DFT results

As measured, unstrained BaF2 (Fm-3m) has a volume of 19.86 Å³/atom (diffraction). Calculations on cubic BaF2 (+1.6% biaxial strain parallel to (110)) with optB88-vdW yield an average volume per atom of 20.1 A^3/atom. With PBEsol, we obtain for Ba3FeTa2O9 [P-3m1] an average volume per atom of 13.4 A^3/atom. With r2SCAN+rVV10, we obtain for GeOsS [Pmn21, #31] an average volume per atom of 15.9 A^3/atom. Calculations on C14H30N4O10 [P-1, #2] with r2SCAN+rVV10 yield an average volume per atom of 8.5 A^3/atom. With PET-OMAD-S (machine-learned potential), we obtain for RbBaP [F-43m, #216] an average volume per atom of 38.1 A^3/atom. Calculations on BAl6P2As5 [Imm2, #44] (+1% biaxial strain parallel to (001)) with PBEsol yield an average volume per atom of 21.0 A^3/atom. Calculations on K2RbAsF6 [Fm-3m, #225] with r2SCAN yield an average volume per atom of 19.8 A^3/atom. With HSE06, we obtain for CuGa4MnSe8 [R3m, #160] an average volume per atom of 21.7 A^3/atom.